Computed values

Compound & Space group & Case & Functional & Remark & Result & lab value \\
\hline
Sn₂Ir₃Ba & P6/mmm & - & r²SCAN & - & electrons per atom (filled shells, Sn 5p) 2.8; band centre from the Fermi level (filled shells, Sn 5p) -3.93 eV & - \\
CZTS (Cu₂ZnSnS₄) & I4̄ & - & r²SCAN & - & Frohlich binding (hole) 13 meV; Frohlich binding (electron) 6 meV & - \\
monoclinic YKRb₂F₆ & - & - & r²SCAN & without LO-TO splitting & highest zone-center phonon 465 cm-1 & - \\
Np₃TlNa₂Te₆ & C2/m & - & r2SCAN+rVV10 shifted to the HSE06 gap & - & refractive index at 589 nm (at 24° from c) 2.98; refractive index at 589 nm (along b) 3.59; refractive index at 589 nm (at 39° from a) 4.11 & - \\
Y-cesium tin iodide & - & on the r2SCAN+rVV10 structure & B3LYP & - & computed least direct gap 3.22 eV & - \\
rock-salt strontium selenide & Fm3̄m & - & r2SCAN+rVV10 & - & volume 30.4 Å³/atom & volume = 30.23 Å³/atom (diffraction) \\
SiGe₇ & P4̄m2 & at 3 GPa & GFN1-xTB (tight binding) & doubtful: the gap is so narrow that the bands may be crossed or inverted & computed band gap 0.09 eV & - \\
gallium(III) sulfide (Ga₂S₃) & R3̄m & - & r2SCAN+D4 & - & exfoliation energy 17.3 meV/Å²; exfoliation energy without the dispersion term 2.73 meV/Å² & - \\